Values from experiment

According to lab measurements, AsPd2 (Cmc21, Z = 8, diffraction) has a unit cell volume of 359.4 Å³. In the laboratory, LiCa2Ge3 (Pnnm, Z = 4, diffraction) shows a unit cell volume of 540.9 Å³.